Computed values

r²SCAN+rVV10 run on Sn4Bi in R-3m finished: cell volume per atom = 27.8 Å³ per atom
r²SCAN run on Rb4Ag3F10 in I4/mmm finished: cell volume per atom = 17.4 Å³ per atom
r²SCAN run on Sc3PdSn3 in C2/m finished: cell volume per atom = 22.3 Å³ per atom
r²SCAN run on ZnO in P42/mnm finished: cell volume per atom = 12.3 Å³ per atom [observed: ZnO (P63mc): volume 11.80 Å³/atom (diffraction)]
r²SCAN+rVV10 run on Ag3ZrF7 in Cm finished: cell volume per atom = 14.0 Å³ per atom
SevenNet-0 (machine-learned potential) run on Pb6MgSe7 in I4/mmm finished: cell volume per atom = 29.0 Å³ per atom
r²SCAN run on Mg2CuSi in Amm2 finished: cell volume per atom = 16.8 Å³ per atom
GGA-PBEsol run on WSe3 in Im-3, (001) plane strained biaxially by -3% finished: cell volume per atom = 20.6 Å³ per atom
HSE12s run on Ti2SnC in R3m finished: cell volume per atom = 14.6 Å³ per atom
MACE-MPA-0 (machine-learned potential) run on Ba2YZrO6 in C2/m finished: cell volume per atom = 16.4 Å³ per atom
HSE06+D3(BJ) run on C8H8OS2 in P-1, (001) plane strained biaxially by +1% finished: cell volume per atom = 10.5 Å³ per atom [observed: unstrained C8H8OS2 (P-1): volume 10.56 Å³/atom (123 K, diffraction)]
r²SCAN+SOC run on ZrSi2 in Cmcm finished: cell volume per atom = 16.7 Å³ per atom [observed: volume 16.71 Å³/atom (diffraction)]
HSE run on Al3NP2 in Imm2, at 5 GPa finished: cell volume per atom = 15.8 Å³ per atom
r²SCAN+U run on weberite Na2MnGaF7 finished: cell volume per atom = 12.9 Å³ per atom [observed: volume 13.00 Å³/atom (diffraction)]
SevenNet-0 (machine-learned potential) run on V3Mn6Al2Ga in Immm finished: cell volume per atom = 12.3 Å³ per atom
r²SCAN+rVV10 run on La6BiSb5 in C2/m finished: cell volume per atom = 35.1 Å³ per atom
BLYP run on YSO in P1 finished: cell volume per atom = 19.3 Å³ per atom
r²SCAN run on CaLa2Ru in P21/m finished: cell volume per atom = 34.2 Å³ per atom
r²SCAN run on Mg5PdIn4 in P4/mmm finished: cell volume per atom = 21.2 Å³ per atom
HSEsol run on Rb2SnZn2Te4 in C2/m finished: cell volume per atom = 33.2 Å³ per atom
HSE run on Ba3Mg2Cu2As4 in P-3m1 finished: cell volume per atom = 26.1 Å³ per atom
r²SCAN run on MnCo2B4 in Immm finished: cell volume per atom = 7.7 Å³ per atom
GGA-PBEsol run on TlAsF6 in R-3, (11-20) plane strained biaxially by -3% finished: cell volume per atom = 15.1 Å³ per atom
r²SCAN+rVV10 run on V3Sb2 in P21/m, treated as non-magnetic finished: cell volume per atom = 17.2 Å³ per atom